First-principles data

r2SCAN meta-GGA predicts that C6 Cd2 N6 Ru1 (P-31m) has an average volume per atom of 15.4 Å³/atom.
r2SCAN+rVV10 gives Li2BaGeSe3S (Cm) an average volume per atom of 24.6 Å³/atom.
r2SCAN+rVV10 predicts that Ac3 N2 Sb1 (Cmcm) has an average volume per atom of 29.7 Å³/atom.
r2SCAN meta-GGA gives a substitutionally disordered alloy of Ti5Se3Te (I4/m) an average volume per atom of 19.5 Å³/atom.
r2SCAN meta-GGA predicts that orthorhombic La2CuO4 has an average volume per atom of 13.6 Å³/atom. As measured, it has a volume of 13.58 Å³/atom (diffraction).
HSE06 hybrid DFT predicts that Ba2 Ir1 O6 Zn1 (Fm-3m) (at 12 GPa) (remark: not the ground state) has an average volume per atom of 12.3 Å³/atom.
r2SCAN meta-GGA predicts that Al3 In1 P4 (Cm) has an average volume per atom of 21.7 Å³/atom.
r2SCAN meta-GGA gives Ir1 Ti1 Y1 (P4/nmm) an average volume per atom of 20.9 Å³/atom.
r2SCANh predicts that Ga2GeTe (I-42d) has an average volume per atom of 26.3 Å³/atom.
r2SCAN+rVV10 gives Bi2 In2 Sn1 (P-1) an average volume per atom of 29.8 Å³/atom.
vdW-DF-cx predicts that β-ThSi2 has an average volume per atom of 20.1 Å³/atom. When it is measured, the volume is 20.38 Å³/atom (diffraction).
r2SCAN meta-GGA predicts that Ge3 P4 (P-43m) has an average volume per atom of 20.3 Å³/atom.
r2SCAN meta-GGA gives ZrTeF2 (Pmmn) an average volume per atom of 15.7 Å³/atom.
rev-vdW-DF2 gives PtSSe (R3m) (R3m order with 50% unlike pairs) an average volume per atom of 20.3 Å³/atom.
r2SCAN meta-GGA predicts that BeTe (F-43m) has an average volume per atom of 22.7 Å³/atom.
MACE-MPA-0 (machine-learned potential) gives I5 Li1 Na4 (R-3m) an average volume per atom of 33.4 Å³/atom.
r2SCAN meta-GGA predicts that As2 Pd8 Si1 (C2/m) has an average volume per atom of 15.0 Å³/atom.
r2SCAN+rVV10 predicts that Sb2 Si1 Ti1 Zr4 (I4/mcm) has an average volume per atom of 20.0 Å³/atom.
r2SCAN meta-GGA gives Co1 Zr3 (I-42m) an average volume per atom of 19.5 Å³/atom. Measurements on Co1 Zr3 (Cmcm) find a volume of 19.83 Å³/atom (diffraction).
r2SCAN meta-GGA predicts that Fe2 Gd1 Si2 (I4/mmm) (remark: doubtful: the cell isn't fully relaxed) has an average volume per atom of 15.1 Å³/atom.
r2SCAN+rVV10 gives C1 N2 V2 Zr1 (Imm2) an average volume per atom of 10.0 Å³/atom.
r2SCAN meta-GGA predicts that Ge1 O2 (I41/amd) has an average volume per atom of 10.3 Å³/atom. When Ge1 O2 (P42/mnm) is measured, the volume is 9.26 Å³/atom (diffraction).
r2SCAN+rVV10 predicts that Al2 Cu2 S1 Te3 (C2) has an average volume per atom of 24.5 Å³/atom.
DFT (PBEsol) predicts that Au3 Mn1 Zr12 (Fm-3) has an average volume per atom of 20.0 Å³/atom.